## Hg3BO3 (space group R-3)
r2SCAN results
formation enthalpy: -1.1 eV per atom

## Ti(SCN)2S (space group P1)
r2SCAN+rVV10 results
formation enthalpy: -0.3 eV per atom

## Ag4(AsO4)Cl (space group P21)
r2SCAN+rVV10 results
formation enthalpy: -0.7 eV per atom

## LaZn2 (space group P6/mmm, #191)
LDA results
remark: doubtful: it includes the strain energy of another functional's geometry
formation enthalpy: -0.3 eV per atom
expt.: LaZn2 (Imma): formation enthalpy = -101 kJ/mol (at 298 K, by solution calorimetry in tin)

## KNi4Se4 (space group Cmmm, #65)
r2SCAN+rVV10 results
formation enthalpy: -0.5 eV per atom

## ordered Sn0.25Si0.75 (space group P3m1, #156)
PBE results
formation enthalpy: 0.2 eV per atom

## BaSrSbF (space group P21/c, #14), no spin
r2SCAN+rVV10 results
formation enthalpy: -2.4 eV per atom

## NbTc3 (space group P63/mmc, #194)
r2SCAN results
formation enthalpy: 0.1 eV per atom